{"formula": "KBeCl3", "sg": "C2/m", "xc": "r2SCAN+rVV10 shifted to the HSE06 gap", "refractive index at 589 nm (at 41° from c)": 1.66, "refractive index at 589 nm (at 43° from a)": 1.67, "refractive index at 589 nm (along b)": 1.68}
{"formula": "SrLa3Zn2", "sg": "P4/mmm", "xc": "PBEsol", "elastic constant C33 [GPa]": 40.03, "elastic constant C44 [GPa]": 21.79, "Poisson's ratio (Hill average)": 0.253, "longitudinal speed of sound in a polycrystal [km/s]": 3.152, "transverse speed of sound in a polycrystal [km/s]": 1.812, "elastic Debye temperature [K]": 191.1}
{"formula": "monoclinic C3H3BrN2O3", "sg": "P21/m", "xc": "HSEsol", "calculated smallest direct gap [eV]": 4.282}
{"formula": "Ba8V7O22", "sg": "R-3m", "xc": "r²SCAN", "volume [Å³ per atom]": 15.0, "observed": "volume 14.90 Å³/atom (diffraction)"}
{"formula": "orthorhombic Co2NiAl3", "sg": "Cmmm", "xc": "PBEsol", "density of states within about 0.4 eV of the Fermi level [states/eV per atom]": 0.524, "spin polarisation near the Fermi level [%]": 10.27, "shear modulus (Hill average) [GPa]": 80.66, "Young's modulus (Hill average) [GPa]": 210.4, "largest spin moment on one atom [μB]": 0.402, "Poisson's ratio (Hill average)": 0.304}
{"formula": "orthorhombic Cu2SiS3", "sg": "Cmc21", "xc": "MPB, on r2SCAN+rVV10 with the gap of HSE06", "shortest wavelength at which a waveguide's dispersion is anomalous [nm]": 734}
{"formula": "orthorhombic SrCd2O3", "sg": "Immm", "xc": "DD-r2SCANH", "calculated band gap [eV]": 2.01}
{"formula": "orthorhombic Nb2TaVGe2", "sg": "Immm", "xc": "MACE-MPA-0 (machine-learned potential)", "volume [Å³ per atom]": 16.4}